Computed values

According to LDA, Hf2 N1 Sc1 (space group #65) (lattice fixed to that of ScTi<sub>2</sub>N) has a density of states within about 0.2 eV of the Fermi level of 0.610 states/eV per atom and a mean Fermi velocity of 4.036 10⁵ m/s.

Measurements on Ni3 Sn4 (C2/m) find a volume of 17.86 Å³/atom (diffraction). At the r2SCAN level, Ni3 Sn4 (space group #12) shows a volume of 17.7 Å³ per atom.

According to HSE06 with spin–orbit coupling, electrons in H1 Hg1 N1 O4 (space group #14) has a Seebeck coefficient at 300 K (doping 1e+18 per cm³) of -445 μV/K, a Seebeck coefficient at 300 K (doping 1e+19 per cm³) of -251 μV/K, a Seebeck coefficient at 300 K (doping 1e+20 per cm³) of -91 μV/K and a Seebeck coefficient at 300 K (doping 1e+21 per cm³) of -23 μV/K.

At the LDA level, Al8 Co1 Zr2 (space group #123) shows a volume of 15.8 Å³ per atom.

At the LDA level, Ta2Mn3Al (space group P4/mmm) (-3.6% biaxial strain in the (110) plane) shows a density of states within about 0.2 eV of the Fermi level of 0.927 states/eV per atom, a spin polarisation near the Fermi level of -54.45 % and a largest spin moment on one atom of 0.729 μB.

At the r2SCAN level, Cu4 Ga1 Sn3 Sr2 (space group #115) shows a states at the Fermi level per eV per atom of its element (Sr 4d) of 0.44, a states at the Fermi level per eV per atom of its element (Cu 3d) of 0.13, a states at the Fermi level per eV per atom of its element (Ga 4s) of 0.10, a states at the Fermi level per eV per atom of its element (Ga 4p) of 0.47, a states at the Fermi level per eV per atom of its element (Sn 5s) of 0.045 and a states at the Fermi level per eV per atom of its element (Sn 5p) of 0.56.

According to r2SCAN, Au2 In2 Sr1 (space group #62) has an electrons per atom (filled shells, Au 5d) of 9.7, a band centre from the Fermi level (filled shells, Au 5d) of -4.82 eV, an electrons per atom (filled shells, In 5s) of 1.4, a band centre from the Fermi level (filled shells, In 5s) of -5.56 eV, an electrons per atom (filled shells, In 5p) of 2.4 and a band centre from the Fermi level (filled shells, In 5p) of -2.88 eV.

At the r2SCAN with HSE06 band edges level, a substitutional nickel impurity at the lithium site in Ag2 Li1 P1 S4 (space group #121) (in the growth regime where the defect forms most readily) (remark: further charges may be stable) shows a formation energy with Fermi level in mid gap of 0.89 eV.

At the r2SCAN+rVV10 level, a trigonal NiTe<sub>2</sub>(0001)/hexagonal MoSe<sub>2</sub>(0001) junction (remark: this method failed a lab check: work of separation) shows a work of separation of 0.33 J/m².

At the r2SCAN level, H3 Li2 Ni5 (space group #139) shows a largest atomic moment of 0.77 μB, a magnetisation of 0.00 T, a size of the spin polarisation at Fermi level of 0.00 % and a lead of parallel spins over the best other order of -5 meV per magnetic atom.

According to r2SCAN, Ag1 Mg1 O7 P2 (space group #5) has a formation energy of -2.18 eV per atom.

At the r2SCAN+rVV10 with HSE06 band edges level, P42/mnm IrO2(101) on P63mc MgTe(10-10) (remark: this method failed a lab check: a barrier's change between two metals on one substrate) shows an electron barrier of 2.38 eV and a hole barrier of 0.732 eV.

According to r2SCAN+rVV10, NH<sub>4</sub>Al(CO<sub>3</sub>)(OH)<sub>2</sub> (space group #62) has a rms displacement along one axis at 0 K (N) of 0.071 Å, a rms displacement along one axis at 0 K (H) of 0.136 Å, a rms displacement along one axis at 0 K (Al) of 0.048 Å, a rms displacement along one axis at 0 K (C) of 0.054 Å and a rms displacement along one axis at 0 K (O) of 0.061 Å.

According to r2SCAN, Sc2PdPtGa4 (space group Amm2) has a states at the Fermi level per eV per atom of its element (Sc 3d) of 0.71, a states at the Fermi level per eV per atom of its element (Pd 4d) of 0.15, a states at the Fermi level per eV per atom of its element (Pt 5d) of 0.18, a states at the Fermi level per eV per atom of its element (Ga 4s) of 0.023 and a states at the Fermi level per eV per atom of its element (Ga 4p) of 0.24.

At the r2SCAN level, HfZrRh2Sb2 (space group R3m) (at 300 K) shows a frequency below which heat is carried in 100 nm grains (50%) of 90 cm-1 and a frequency below which heat is carried in 100 nm grains (90%) of 149 cm-1.

According to r2SCAN, the (0001) surface of Ga3 Sb3 Y10 (space group #189) (terminated by 2 Y, with Y<sub>3</sub>Ga<sub>3</sub> beneath and, on the other side, Y<sub>3</sub>Sb<sub>3</sub>-terminated, with 2 Y beneath) has a mean surface energy of 0.92 J/m² and a mean tensile surface stress averaged over directions of 0.8 N/m.